| Crystal | Symmetry | Case | Functional | Cell volume per atom [Å3/atom] | measured |
|---|---|---|---|---|---|
| monoclinic C11H13NO | P21, monoclinic | - | r2SCAN+rVV10 | 8.5 | - |
| orthorhombic SnRh5Sc2 | Pbam, orthorhombic | - | r2SCAN meta-GGA | 15.6 | - |
| tetragonal AlNi3La2Ge4 | P-4m2, tetragonal | - | r2SCAN meta-GGA | 17.7 | - |
| hexagonal AuCaAs | P-6m2, hexagonal | - | optPBE-vdW | 23.5 | - |
| orthorhombic BaNaP3O9 | P212121, orthorhombic | - | DFT (PBE) | 14.8 | volume = 14.02 Å³/atom (diffraction) |
| tetragonal SnGe3Si6 | I-4m2, tetragonal | uniaxial [110] strain of -2% | PET-MAD-S 1.6 (machine-learned potential) | 22.0 | - |
| Rb4Pd3Br10 | I4/mmm | - | r2SCAN+rVV10 | 29.7 | - |
| triclinic V4CrNiO12 | P1, triclinic | - | r2SCAN+U | 13.0 | - |
| trigonal Sn2Ir2Mg | P-3m1, trigonal | - | HSE12s | 18.5 | - |
| tetragonal PbAgSeF | P4/nmm, tetragonal | -1.5% (001) biaxial strain | DFT (PBEsol) | 19.4 | - |
| trigonal PtHfS4 | P-3m1, trigonal | - | HSE06+D3 | 20.7 | - |
| tetragonal RuFeTiHf | P4mm, tetragonal | - | r2SCAN meta-GGA | 15.0 | - |
| rhombohedral Al3In2P4As | R3m, rhombohedral | - | HSE12s | 22.9 | - |
| trigonal Cr3Ba6O14 | P3, trigonal | - | r2SCAN meta-GGA | 17.1 | - |
| tetragonal Al5NiTi | P4/mmm, tetragonal | - | r2SCAN meta-GGA | 15.2 | - |
| tetragonal La2NBi | P4/nmm, tetragonal | - | r2SCAN meta-GGA | 27.9 | - |